Computed values

Task: estimate the PBEsol result for tungsten diphosphide [#71].
Answer: atomic volume 14.7 Å3/atom
In experiments on WP2 (Cmc21), the volume is 14.64 Å³/atom (diffraction).

Task: estimate the r2SCAN result for Ca<sub>2</sub>Ni<sub>3</sub>RhP<sub>4</sub> [#115].
Answer: atomic volume 14.7 Å3/atom

Q: What does r2SCAN give for La3LuBiSb3 [Amm2] (+1.5% biaxial strain in the (001) plane)?
A: The atomic volume is 34.5 Å3/atom.

Q: What does HSE06 give for Mg<sub>2</sub>ZnN<sub>2</sub> [#139]?
A: The atomic volume is 11.9 Å3/atom.